DFT results

With GAM, we obtain for GaNiLa2O6 in C2/m, No. 12 (alternating spin-up and spin-down (010) planes) a largest spin moment on one atom of 0.709 μB. Calculations on F substituting for Si (site 1 of 3) in orthorhombic BaSi2 in Pnma (3.12% F) with HLE17 (remark: doubtful: the result may have an error that comes from the set-up or the analysis) yield a largest spin moment on one atom of 0.161 μB. With HISS, we obtain for the point defect P_N (site 1 of 3) in Cr2Hf3C2N3 in R3m, No. 160 (substituted fraction x = 1/12) a largest spin moment on one atom of 2.708 μB. With PBEsol, we obtain for AlMnTlF6 in P312, No. 149 a largest spin moment on one atom of 4.353 μB. Calculations on V2MgP2O10 in C2/m, No. 12 with LDA+U yield a largest spin moment on one atom of 1.018 μB. Calculations on VCsS2 in C2/c, No. 15 (cell parameters taken from CsVSe2) with HSE06 yield a largest spin moment on one atom of 1.918 μB. Calculations on CoCa2TeO6 in P21/c, No. 14 with rMS-RPBEl yield a largest spin moment on one atom of 2.667 μB. As measured, it has an ordered moment of 2.37 μB (for Co, at 2.2 K, by neutron diffraction, on a powder). With r²SCAN, we obtain for rhombohedral gadolinium oxyfluoride a largest spin moment on one atom of 6.866 μB. With vdW-DF2, we obtain for nickel germanate (Ni2GeO4) in Fd-3m, No. 227 ([110] axis strained uniaxially by +3%) a largest spin moment on one atom of 1.573 μB, an energy relative to the unstrained cell of 5.416 meV/atom and a uniaxial stress, positive in tension of 5.442 GPa. In experiments on unstrained Ni2GeO4 (cubic, Fd-3m), the ordered moment is 2.2 μB (for Ni, 4.2 K). Calculations on VLiKF6 in P312, No. 149 with OFR2 yield a largest spin moment on one atom of 0.938 μB. With r²SCAN, we obtain for PrBa2SbO6 in R-3, No. 148 a largest spin moment on one atom of 1.837 μB. Calculations on a (100) film of CsVS3 (about 10 Å thick (on the ordered crystal's own axes)) with LDA yield a largest spin moment on one atom of 0.006 μB.